Computed values

Formula & Space group & Case & Functional & Remark & Result & measured \\
\hline
MnSn2 & I4/mcm & - & r2SCAN+D4 & - & spin moment per Mn atom 3.52 Bohr magnetons & ordered moment 2.33 μB (for Mn) \\
tetragonal Pd$_6$PtGa & P4/mmm & - & r²SCAN & - & real permittivity ε′ at 633 nm -14; imaginary dielectric function ε$_2$(633 nm) 19 & - \\
orthorhombic Zn$_7$Cu & Fmmm & -4.5% biaxial strain parallel to (010) & SevenNet-l3i5 (machine-learned potential) & - & cell volume per atom 14 Å³ per atom & - \\
P63/mmc Re(0001) on P-3m1 Pr2O2S(0001) & - & - & r2SCAN+rVV10 with HSE06 band edges & this method failed a lab check: a barrier's change between two metals on one substrate; 4f levels left out & Φ$_{Bn}$ 1.40 eV; Φ$_{Bp}$ 2.47 eV & - \\
BaWO4 & P21/c & (001) surface, ending in O over 2 O & r²SCAN & - & surface relaxation Δz of the outer O atoms (relative to the slab center, outward positive) -0.05 Å & - \\
Fd-3m Si(110) on Fddd Sc2S3(001) & - & - & r2SCAN+rVV10 & - & W$_{sep}$ 1.40 J/m2; shortest nearest-neighbor distance across the interface 2.24 Å; interface dipole potential 0.848 eV & - \\
rhombohedral CdIn$_4$P$_4$S & R3m & +1% biaxial strain parallel to (0001) & r²SCAN & - & electron effective mass 0.08 mₑ & - \\
(010) orthorhombic Sc$_6$IrCo$_5$ surface & Cmmm & t$_{film}$ = 6.6 Å & r²SCAN & - & density of states within about 0.2 eV of the Fermi energy 0.716 states/eV per atom; spin polarization around the Fermi energy -31.44 %; highest spin magnetic moment among all atomic sites 1.473 Bohr magnetons & - \\
baddeleyite-type hafnium oxide & - & lanthanum-on-hafnium substitution next to an aluminum-on-hafnium substitution & HSE & the host may rearrange around Al_Hf–La_Hf(0) & E$_{bind}$ for Al$_\text{Hf}^{×}$ + La$_\text{Hf}^{×}$ ⇌ (Al$_\text{Hf}$–La$_\text{Hf}$)$^{×}$ (energy cost of separating the pair) 2.10 eV & - \\
rhombohedral ordered Sc$_{0.5}$In$_{0.5}$N & R3m & - & vdW-DF-cx & - & minimum optical phonon frequency ω$_{min}$ at the Γ point (imaginary modes negative) 100.6 cm^-1 & - \\
C4H8AgN3S & P2_1/m, monoclinic & - & r2SCAN+rVV10 & - & E$_{hull}$ 180 meV/atom; E$_{coh}$ per atom 4.20 eV/atom; calculated density 2.19 g/cm3 & - \\
MgPtTeO6 & P-31c & - & r²SCAN & - & cell volume per atom 11 Å³ per atom & - \\
triclinic SrAl$_2$(P$_2$O$_7$)$_2$ & P$\bar{1}$ & - & r²SCAN & - & C$_{24}$ 20.3 GPa; C$_{25}$ -22.2 GPa; C$_{26}$ 3.5 GPa; C$_{34}$ -15.4 GPa; C$_{35}$ -1.1 GPa; C$_{36}$ 16.9 GPa & - \\
rhombohedral Co$_8$Sn & R$\bar{3}$ & u: 6.9, j: 0.44, double counting: fixed, bands: r2scan, kelvin: 600 & r2SCAN+DMFT at 600 K with U = 6.9 eV, J = 0.44 eV and a fixed double counting & - & magnetic-ion character at the poorer band edge in DMFT, set to 0 if gapless or if a wide band determines the gap 0.00 % & - \\
spodumene (LiAlSi$_2$O$_6$) & - & aluminum on the lithium site & r2SCAN with HSE06 band edges & - & ZPL position for hole capture by a center of charge +1 5.36 eV; relaxation energy for hole capture in charge state +1 1.83 eV; mean phonon energy of the q → q + 1 hole-capture transition with q = +1 63 meV; lower bound to the Huang-Rhys S factor for hole capture at a centre in charge state +1 29.1; classical activation energy for non-radiative capture of a hole by the defect with charge +1 1.71 eV; PL peak position for radiative hole capture by the +1 charge state 3.53 eV & - \\
O3-NaRhO$_2$ & - & sodium monovacancy, defect formation energy minimized over growth conditions & r2SCAN with HSE06 band edges & further charges may be stable & midgap formation energy -0.08 eV & - \\
trigonal InGa$_3$Te$_3$S & P3m1 & +2% biaxial strain parallel to (0001) & rVV10 & - & minimum optical phonon frequency ω$_{min}$ at the Γ point (imaginary modes negative) 17.52 cm^-1 & - \\
tetragonal ScHf$_2$Zr$_4$Ti & P4/mmm & - & r²SCAN & - & E$_f$ 0.1 eV/atom & - \\
Fe4RhAu & F-43m & - & r²SCAN & - & net magnetization 2.0 μ_B/atom & - \\
trigonal BaCd$_2$P$_2$ & P$\bar{3}$m1 & absolute temperature 300 K & r2SCAN+rVV10 & - & third-order force as a percentage of the second-order force for classical thermal displacements 22; Γ$_{4ph}$ as a percentage of Γ$_{total}$ for heat-carrying phonons 17; percentage contribution of tunneling to thermal conductivity 1 & - \\
monoclinic K$_4$Au$_4$SnSi & C2 & - & r²SCAN & - & E$_f$ -0.3 eV/atom & - \\
cubic La$_3$In$_5$S$_{12}$ & Ia$\bar{3}$d & - & r2SCAN+rVV10 & without LO-TO splitting & highest optical phonon frequency at Γ 374 cm^-1 & - \\
tetragonal MgMn$_5$O$_8$ & I$\bar{4}$m2 & - & r2SCAN+U & - & 1D u$_{rms}$(Mg) at 298 K 0.075 Å; 1D u$_{rms}$(Mn) at 298 K 0.071 Å; 1D u$_{rms}$(O) at 298 K 0.078 Å & - \\
LiNiGeO4 & Imma & - & r2SCAN+U & - & computed E$_g$ 0.5 eV & - \\
orthorhombic NaAg$_3$O$_2$ & Ibam & - & r²SCAN & - & incompressibility 70 GPa & - \\
hexagonal LuIn$_3$C$_3$ & P6$_3$/mmc & - & r²SCAN & - & computed E$_g$ 0.5 eV & - \\
hexagonal Mn$_5$Fe & P$\bar{6}$2m & - & GGA-PBEsol & - & cell volume per atom 10 Å³ per atom & - \\
monoclinic Cs$_2$Nd$_2$PaS$_6$ & C2/m & - & HSE & 4f levels left out & computed smallest direct band-gap energy E$_g$,dir 1.83 eV & - \\
tetragonal strontium copper tungstate & I4/m & absolute temperature 300 K & r²SCAN & - & lattice thermal conductivity (k$_L$) 2.6 W m⁻¹ K⁻¹; isotopically pure lattice thermal conductivity 2.6 W m⁻¹ K⁻¹; lattice thermal conductivity κ$_L$ for 100 nm grains 2.2 W m⁻¹ K⁻¹; lattice thermal diffusivity α$_L$ 0.97 mm²/s; volumetric heat capacity at constant volume 2.69 MJ/(m³ K); heat-capacity-weighted anharmonic linewidth-to-frequency ratio in percent 4.2 & - \\
Hf5Si3B & P63/mcm & (0001) surface & r²SCAN & - & surface energy σ 2.2 J/m2 & - \\
monoclinic Lu$_5$Mo$_2$O$_{12}$ & C2 & - & r2SCAN+U & - & E$_f$ -3.3 eV/atom & - \\
monoclinic TlCaFeCl$_5$ & C2/c & - & r2SCAN+U+rVV10 & - & magnitude of the Fe spin magnetic moment with spin-orbit coupling 3.51 Bohr magnetons & - \\